First-principles data

At the r²SCAN+D3(BJ) level, Li2CaMgCl6 (R3) (remark: doubtful: it includes the strain energy of another functional's geometry) shows an E_f of -2.34 eV atom⁻¹.

According to DFT-r2SCAN, Nb3ScB8 (P6/mmm) (plane: (0 0 1), along: 1 0 0) has an ideal strength τ_max for (001)[100] shear of 40.1 GPa and a shear strain at maximum shear stress of 30 %.

According to r²SCAN+rVV10, RbSn4S8 (C2/m) has a principal component of the electric field gradient at the rubidium site of -3.23 ×10²¹ V/m², a (Vxx − Vyy)/Vzz at the Rb site of 0.05, an absolute value of the nuclear quadrupole coupling constant of rubidium of 10.4 MHz and a highest nuclear quadrupole resonance frequency of rubidium of 5.22 MHz.

At the DFT-r2SCAN level, Th4P3S (R-3m) shows a principal component of the electric field gradient at the sulfur site of -0.40 ×10²¹ V/m², a (Vxx − Vyy)/Vzz at the S site of 0.00, an absolute value of the nuclear quadrupole coupling constant of sulfur of 0.667 MHz and a highest nuclear quadrupole resonance frequency of sulfur of 0.333 MHz.

According to r²SCAN+rVV10 shifted to the HSE06 gap, YHoK2Te4 (P2/m) has a refractive index along c* at a wavelength of 589 nm of 2.57, a b-axis refractive index at 589 nm of 2.87 and an a-axis refractive index at 589 nm of 2.87.

According to DFT-r2SCAN, Ti2In2O7 (C2/m) has a second-order elastic constant C44 of 42.9 GPa, a second-order elastic constant C55 of 51.1 GPa, a second-order elastic constant C66 of 47.7 GPa, a second-order elastic constant C15 of 2.8 GPa, a second-order elastic constant C25 of 21.7 GPa and a second-order elastic constant C35 of -1.8 GPa.

At the r²SCAN+U+rVV10 level, Mn3GeBr8 (R-3m) shows an E_above_hull of 7 meV per atom and a density of 4.40 g cm⁻³.

According to r²SCAN+U, LiMoO3 (Cc) has a G-modulus of 89 GPa and a tensile modulus of 220 GPa.

According to DFT-r2SCAN, θ-copper dialuminide has a σ_abs/V for a small spherical nanoparticle in water at λ = 400–700 nm of 8.0 μm²/μm³ and a σ_abs/V for a small spherical nanoparticle in water at λ = 700–1350 nm of 3.3 μm²/μm³.

According to HSE06+D3, Ta2NiS5 (Cmcm) has a theoretical E_gap of 0.44 eV. In the lab, Ta2NiS5 (Cmcm) shows a band gap of 0.3 eV (single crystal, 15 K, electronic Raman scattering).

According to r²SCAN+rVV10 with HSE06 band edges, Pnma La2TiO5(010) on Fm-3m Cs2TeBr6(100) has a valence-band offset (La2TiO5 minus Cs2TeBr6) of -0.81 eV and a conduction-band offset (La2TiO5 minus Cs2TeBr6) of 1.85 eV.

At the r²SCAN+U level, CrMnOF2 (P-1) shows a cell volume per atom of 12.7 Å³/atom.

According to r²SCAN+rVV10, ordered Ga0.5Al0.5Te (P-6m2) has a lowest zone-centre optical mode frequency of 18 1/cm, a highest Γ-point phonon frequency including LO–TO splitting of 438 1/cm and a largest principal static dielectric constant of 10.7.

At the r²SCAN+rVV10 level, glassy (ZnO)0.625(SnO2)0.333(Al2O3)0.042 (remark: a learned potential made the glass) shows a density of 5.79 g cm⁻³.

At the r²SCAN+rVV10 level, the (010) surface of GaAlTe3 (Cc) (ending in AlTe2 over Te) shows an empty surface state depth below EC of 0.11 eV and a direction-averaged surface stress (tensile positive) of 0.0 N/m.

At the DFT-r2SCAN level, indium sulfide (Cc) shows an average total dielectric constant (electronic + ionic) of 10.0, a mean energy ⟨ħω⟩ of the polar phonon modes of 28 meV and a mean phonon frequency of 24 meV. When In2S3 (I41/amd) is measured, the static permittivity is 13.5.